Within DFT (r2SCAN), Mn2Ru (Fd-3m, #227) is found to have an energy above hull (E_hull) of 294 meV per atom, a cohesive energy per atom of 4.10 eV per atom, an electronic density of states at the Fermi level N(E_F) of 1.08 per eV per atom, a bare Sommerfeld coefficient of 7.62 mJ/(mol K²) and a crystallographic density D_x of 8.83 g/cm^3.
MgHf3N (Cmcm) was studied in DFT (r2SCAN), where its energy above hull (E_hull) equals 99 meV per atom, its cohesive energy per atom equals 5.86 eV per atom, its electronic density of states at the Fermi level N(E_F) equals 0.52 per eV per atom, its bare Sommerfeld coefficient equals 6.15 mJ/(mol K²), its crystallographic density D_x equals 10.73 g/cm^3 and its SOC-corrected formation energy equals -0.744 eV per atom.
Within PBEsol+DMFT, Co7Pt (Fm-3m, #225) (+1% biaxial strain in the (001) plane) is found to have a γ of 115.84 mJ/(mol K²).
Na6CdF12 (R-3, #148) was studied in DFT (r2SCAN), where its energy above hull (E_hull) equals 47 meV per atom, its cohesive energy per atom equals 3.17 eV per atom, its electronic density of states at the Fermi level N(E_F) equals 0.23 per eV per atom, its bare Sommerfeld coefficient equals 10.5 mJ/(mol K²) and its crystallographic density D_x equals 2.99 g/cm^3.
Cu2VTe3Se (Cm, #8) was studied in PBEsol+DMFT, where its γ equals 14.315 mJ/(mol K²).
Within r2SCAN+rVV10, a-Sn19.8Ge9.6In4.8O65.9 (remark: a learned potential made the glass) is found to have a vibrational contribution to the entropy at 300 K of 2.35 k_B per atom and an E_ZPE of 71.0 meV per atom.
Fe4Ni5Rh4 (I4/m, #87) was studied in DFT (r2SCAN), where its energy above hull (E_hull) equals 54 meV per atom, its cohesive energy per atom equals 5.00 eV per atom, its electronic density of states at the Fermi level N(E_F) equals 0.51 per eV per atom, its bare Sommerfeld coefficient equals 15.6 mJ/(mol K²) and its crystallographic density D_x equals 9.70 g/cm^3.
Within DFT (r2SCAN), LaNi4Al8 (I4/mmm, #139) is found to have an energy above hull (E_hull) of 64 meV per atom, a cohesive energy per atom of 4.52 eV per atom, an electronic density of states at the Fermi level N(E_F) of 0.37 per eV per atom, a bare Sommerfeld coefficient of 11.3 mJ/(mol K²) and a crystallographic density D_x of 5.13 g/cm^3.
ScTe (P-6m2, #187) was studied in PET-OMAD-S (machine-learned potential), where its lowest Γ-point phonon frequency excluding acoustic modes (imaginary reported as negative) equals 213.5 cm-1, its mean linear expansion coefficient α at 300 K equals 12.00 10⁻⁶/K, its in-plane (⊥ c) coefficient of linear thermal expansion at 300 K equals 11.77 10⁻⁶/K, its linear thermal expansion coefficient parallel to the c axis at 300 K equals 12.45 10⁻⁶/K, its heat-capacity-weighted average of the mode Grüneisen parameters at 300 K equals 1.493 and its constant-pressure heat capacity at 300 K equals 48.26 J/(mol K).
non-crystalline Ti30Ta23W15B32 was studied in DFT (r2SCAN) (remark: a learned potential made the glass), where its density of states N(E_F) equals 0.60 per eV per atom and its γ_bare equals 1.7 ×10⁻⁴ k_B/K per atom.
Within DFT (r2SCAN), Na6Mg2(CO3)4(SO4) (Fd-3) is found to have a vibrational entropy at 50 K of 32 J/(mol K), a vibrational entropy at 100 K of 133 J/(mol K), a vibrational entropy at 200 K of 354 J/(mol K), a vibrational entropy at 298 K of 528 J/(mol K), a vibrational entropy at 600 K of 914 J/(mol K) and a vibrational entropy at 1000 K of 1244 J/(mol K).
Sr7Mg4Cd13As16 (P-3m1, #164) (element: Cd) was studied in a learned potential, harmonic, on a structure that the potential relaxed and DFT didn't, where its upper edge divided by lower edge of the lowest-frequency gap in the phonon spectrum computed with a machine-learning force field (1 without a gap) equals 1.08, its zero-point energy from a machine-learned potential equals 24.7 meV per atom, its harmonic lattice entropy at 298 K from ML force field phonons equals 1600 J/(mol K) and its average vibrational frequency of Cd from a machine-learning potential equals 94 cm-1.
Within PET-OMAD-S (machine-learned potential), Al3Ga (Pm-3m, #221) is found to have a lowest Γ-point phonon frequency excluding acoustic modes (imaginary reported as negative) of 115.3 cm-1, a mean linear expansion coefficient α at 300 K of 23.95 10⁻⁶/K, a heat-capacity-weighted average of the mode Grüneisen parameters at 300 K of 2.250, a constant-pressure heat capacity at 300 K of 97.92 J/(mol K) and a standard entropy at 298.15 K of 128.48 J/(mol K).
Within r2SCAN+rVV10, Y5Se6 (C2/m, #12) is found to have an energy above hull (E_hull) of 0.0 meV per atom, a cohesive energy per atom of 5.61 eV per atom, an electronic density of states at the Fermi level N(E_F) of 0.39 per eV per atom, a bare Sommerfeld coefficient of 10.1 mJ/(mol K²) and a crystallographic density D_x of 5.47 g/cm^3.
A slab cut parallel to the (100) plane of Zr2Co2Sn (about 11 Å thick (on the ordered crystal's own axes)) was studied in PBEsol+DMFT, where its γ equals 9.285 mJ/(mol K²).
Within PET-OMAD-S (machine-learned potential), TiPtPd2 (P4/mmm, #123) is found to have a lowest Γ-point phonon frequency excluding acoustic modes (imaginary reported as negative) of 123.8 cm-1, a mean linear expansion coefficient α at 300 K of 11.12 10⁻⁶/K, a heat-capacity-weighted average of the mode Grüneisen parameters at 300 K of 2.488, a constant-pressure heat capacity at 300 K of 97.44 J/(mol K) and a standard entropy at 298.15 K of 138.08 J/(mol K).
Fe2Ni (Immm, #71) (+2% biaxial strain in the (010) plane, other dimensions held) was studied in PBEsol+DMFT, where its γ equals 47.94 mJ/(mol K²).
Within DFT (r2SCAN), TaAl12 (Im-3) is found to have an energy above hull (E_hull) of 72 meV per atom, a cohesive energy per atom of 3.97 eV per atom, an electronic density of states at the Fermi level N(E_F) of 0.56 per eV per atom, a bare Sommerfeld coefficient of 17.3 mJ/(mol K²), a crystallographic density D_x of 3.79 g/cm^3 and a SOC-corrected formation energy of -0.042 eV per atom.
Ba6Ag3O (Cmc21, #36) was studied in DFT (r2SCAN), where its energy above hull (E_hull) equals 43 meV per atom, its cohesive energy per atom equals 3.04 eV per atom, its electronic density of states at the Fermi level N(E_F) equals 0.85 per eV per atom, its bare Sommerfeld coefficient equals 20.0 mJ/(mol K²) and its crystallographic density D_x equals 4.60 g/cm^3.
Within PBEsol+DMFT, A15 V3Ge (Pm-3n) is found to have a γ of 24.212 mJ/(mol K²). When it is measured, the Sommerfeld coefficient is 32.32 mJ/(mol K²) (by relaxation calorimetry, on a polycrystal).
Ba4TeSeI2 (P2/m, #10) was studied in r2SCAN+rVV10, where its energy above hull (E_hull) equals 6 meV per atom, its cohesive energy per atom equals 4.07 eV per atom, its electronic density of states at the Fermi level N(E_F) equals 0.46 per eV per atom, its bare Sommerfeld coefficient equals 8.72 mJ/(mol K²), its crystallographic density D_x equals 5.18 g/cm^3 and its SOC-corrected formation energy equals -1.933 eV per atom.
A slab cut parallel to the (010) plane of IrRhAl4 (about 7 Å thick (on the ordered crystal's own axes), with Co for the outermost Al) was studied in PBEsol+DMFT, where its γ equals 139.98 mJ/(mol K²).
Within PBEsol+DMFT at 600 K with a fixed double counting, paramagnetic, β-FeB (Pnma, #62) is found to have a paramagnetic DMFT band gap of 0.0 eV, a mass renormalisation factor within DMFT of 2.40, a Sommerfeld coefficient γ per formula unit from DMFT of 21.0 mJ/(mol K²), a max. local √⟨m_z²⟩ (DMFT) of 1.92 μB and a DMFT long-time local moment along one axis in the paramagnetic state, maximum over sites of 0.94 μB. As measured, it has a band gap of 0 eV (a metal, no gap) and a Sommerfeld coefficient of 10.33 mJ/(mol K²).
Y2ZrCo9 (R-3m, #166) was studied in DFT (r2SCAN), where its energy above hull (E_hull) equals 87 meV per atom, its cohesive energy per atom equals 4.78 eV per atom, its electronic density of states at the Fermi level N(E_F) equals 1.14 per eV per atom, its bare Sommerfeld coefficient equals 32.2 mJ/(mol K²) and its crystallographic density D_x equals 7.81 g/cm^3.
Within r2SCAN+rVV10, AgInP2Se6 (P-31c) is found to have a vibrational entropy at 50 K of 69 J/(mol K), a vibrational entropy at 100 K of 161 J/(mol K), a vibrational entropy at 200 K of 293 J/(mol K), a vibrational entropy at 298 K of 381 J/(mol K), a vibrational entropy at 600 K of 548 J/(mol K) and a vibrational entropy at 1000 K of 673 J/(mol K).
Within DFT (r2SCAN), Ca2Cu2Ag (P4/mbm, #127) is found to have an energy above hull (E_hull) of 82 meV per atom, a cohesive energy per atom of 3.07 eV per atom, an electronic density of states at the Fermi level N(E_F) of 0.40 per eV per atom, a bare Sommerfeld coefficient of 4.75 mJ/(mol K²) and a crystallographic density D_x of 4.89 g/cm^3.
Within r2SCAN, harmonic, CaY2O4 (Fd-3m, #227) is found to have an ω_upper/ω_lower of the lowest phonon gap (r2SCAN, 1 if none) of 1.13, a r2SCAN zero-point vibrational energy of 57.3 meV per atom and a DFT (r2SCAN) vibrational entropy at T = 298 K of 143.5 J/(mol K).
Within DFT (r2SCAN), NbCoIr2 (Cmcm, #63) is found to have an energy above hull (E_hull) of 7 meV per atom, a cohesive energy per atom of 6.84 eV per atom, an electronic density of states at the Fermi level N(E_F) of 0.50 per eV per atom, a bare Sommerfeld coefficient of 4.72 mJ/(mol K²), a crystallographic density D_x of 15.83 g/cm^3 and a SOC-corrected formation energy of -0.483 eV per atom.
Ba2SrRuO6 (I4/m, #87) was studied in DFT (r2SCAN), where its energy above hull (E_hull) equals 2 meV per atom, its cohesive energy per atom equals 5.27 eV per atom, its electronic density of states at the Fermi level N(E_F) equals 0.53 per eV per atom, its bare Sommerfeld coefficient equals 12.4 mJ/(mol K²) and its crystallographic density D_x equals 5.99 g/cm^3.
La2TeS (R-3m, #166) was studied in r2SCAN+rVV10, where its energy above hull (E_hull) equals 2 meV per atom, its cohesive energy per atom equals 5.66 eV per atom, its electronic density of states at the Fermi level N(E_F) equals 0.30 per eV per atom, its bare Sommerfeld coefficient equals 2.88 mJ/(mol K²), its crystallographic density D_x equals 6.19 g/cm^3 and its SOC-corrected formation energy equals -2.150 eV per atom.
Ca2MgSi2 (P4/mbm) was studied in DFT (r2SCAN), where its energy above hull (E_hull) equals 87 meV per atom, its cohesive energy per atom equals 3.50 eV per atom, its electronic density of states at the Fermi level N(E_F) equals 0.46 per eV per atom, its bare Sommerfeld coefficient equals 5.45 mJ/(mol K²) and its crystallographic density D_x equals 2.27 g/cm^3.
CrNiPt (Imm2, #44) was studied in DFT (r2SCAN), where its energy above hull (E_hull) equals 104 meV per atom, its cohesive energy per atom equals 4.82 eV per atom, its electronic density of states at the Fermi level N(E_F) equals 0.90 per eV per atom, its bare Sommerfeld coefficient equals 6.36 mJ/(mol K²), its crystallographic density D_x equals 13.03 g/cm^3 and its SOC-corrected formation energy equals -0.211 eV per atom.